First-principles data

compound	symmetry	case	method	result	lab value
LaScS2	R3m	-	PBEsol	elastic stiffness constant C$_{33}$ 165.6 GPa; elastic stiffness constant C$_{44}$ 71.47 GPa; Drude ħω_p (rms average over x, y and z) 2.783 eV; free-carrier plasma energy in the ab plane 3.081 eV; intraband plasma frequency ω$_{p}$ (E ∥ c) 2.064 eV; direction-averaged ρλ 30.94 10⁻¹⁶ Ω m²	-
W$_{3}$Co$_{2}$Al$_{3}$	P$\bar{6}$2m, no. 189	-	r2SCAN	elastic stiffness constant C$_{33}$ 431.2 GPa; elastic stiffness constant C$_{44}$ 95.59 GPa; ν$_{VRH}$ 0.350; longitudinal sound speed in the polycrystalline material 5.239 km/s; transverse elastic wave velocity in the polycrystal 2.516 km/s; θ$_{D}$ from elastic constants 347.3 K	-
Ca$_{4}$S$_{3}$	R$\bar{3}$m, no. 166	-	PBEsol	elastic stiffness constant C$_{33}$ 87.39 GPa; elastic stiffness constant C$_{44}$ 22.32 GPa; ν$_{VRH}$ 0.256; longitudinal sound speed in the polycrystalline material 5.830 km/s; transverse elastic wave velocity in the polycrystal 3.338 km/s; θ$_{D}$ from elastic constants 376.9 K	-
vanadium aluminum carbide MAX phase	-	-	vdW-DF3-opt2	elastic stiffness constant C$_{33}$ 330 GPa; elastic stiffness constant C$_{44}$ 153 GPa; elastic stiffness constant C$_{66}$ 135 GPa	-
Hf$_{5}$MoRu$_{4}$	P4/mmm, no. 123	-	r2SCAN	elastic stiffness constant C$_{33}$ 365.9 GPa; elastic stiffness constant C$_{44}$ 83.79 GPa; ν$_{VRH}$ 0.290; longitudinal sound speed in the polycrystalline material 4.933 km/s; transverse elastic wave velocity in the polycrystal 2.682 km/s; θ$_{D}$ from elastic constants 345.7 K	-
Zr$_{2}$V$_{2}$C$_{3}$N	R$\bar{3}$m, no. 166	lattice fixed to that of Ti$_{2}$V$_{2}$C$_{3}$N	HSE06	elastic stiffness constant C$_{33}$ 677.2 GPa; elastic stiffness constant C$_{44}$ 333.5 GPa; ν$_{VRH}$ 0.294; longitudinal sound speed in the polycrystalline material 10.27 km/s; transverse elastic wave velocity in the polycrystal 5.545 km/s; θ$_{D}$ from elastic constants 881.7 K	-
Sc$_{6}$AsN$_{5}$	P31m, no. 157	-	PBEsol	elastic stiffness constant C$_{33}$ 107.3 GPa; elastic stiffness constant C$_{44}$ 61.69 GPa; ν$_{VRH}$ 0.366; longitudinal sound speed in the polycrystalline material 6.637 km/s; transverse elastic wave velocity in the polycrystal 3.050 km/s; θ$_{D}$ from elastic constants 410.9 K	-
CsRbCd2Bi2	P4mm	-	PBEsol	elastic stiffness constant C$_{33}$ 22.10 GPa; elastic stiffness constant C$_{44}$ 5.80 GPa; ν$_{VRH}$ 0.277; longitudinal sound speed in the polycrystalline material 2.135 km/s; transverse elastic wave velocity in the polycrystal 1.185 km/s; θ$_{D}$ from elastic constants 118.5 K	-
TiIr$_{2}$Al$_{5}$	I4/mmm, no. 139	-	HSE06	elastic stiffness constant C$_{33}$ 226.0 GPa; elastic stiffness constant C$_{44}$ 98.82 GPa; ν$_{VRH}$ 0.233; longitudinal sound speed in the polycrystalline material 5.985 km/s; transverse elastic wave velocity in the polycrystal 3.533 km/s; θ$_{D}$ from elastic constants 474.1 K	-
cubic perovskite strontium germanate	-	-	BLYP	elastic stiffness constant C$_{33}$ 243 GPa; elastic stiffness constant C$_{44}$ 130 GPa; elastic stiffness constant C$_{66}$ 130 GPa	-
antifluorite beryllium carbide	-	-	vdW-DF-cx	elastic stiffness constant C$_{33}$ 567 GPa; elastic stiffness constant C$_{44}$ 204 GPa; elastic stiffness constant C$_{66}$ 204 GPa	-
β-cobalt aluminide	-	-	revPBE+D3	elastic stiffness constant C$_{33}$ 346 GPa; elastic stiffness constant C$_{44}$ 169 GPa; elastic stiffness constant C$_{66}$ 169 GPa	-
CaIn$_{2}$Te$_{4}$	I422, no. 97	-	HSE06	elastic stiffness constant C$_{33}$ 72.64 GPa; elastic stiffness constant C$_{44}$ 14.52 GPa; ν$_{VRH}$ 0.345	-
La2CuO2	I4/mmm	-	HSE06	elastic stiffness constant C$_{33}$ 94.02 GPa; elastic stiffness constant C$_{44}$ 4.39 GPa; ν$_{VRH}$ 0.353	-
CdSiO3	R-3	-	WC	elastic stiffness constant C$_{33}$ 269.4 GPa; elastic stiffness constant C$_{44}$ 44.01 GPa; ν$_{VRH}$ 0.329; longitudinal sound speed in the polycrystalline material 6.853 km/s; transverse elastic wave velocity in the polycrystal 3.463 km/s; θ$_{D}$ from elastic constants 528.3 K	-
alpha-zirconium tungstate	-	-	PBEsol	elastic stiffness constant C$_{33}$ 150 GPa; elastic stiffness constant C$_{44}$ 25.7 GPa; elastic stiffness constant C$_{66}$ 25.7 GPa	C44 = 29.4 GPa (0 K, resonant ultrasound)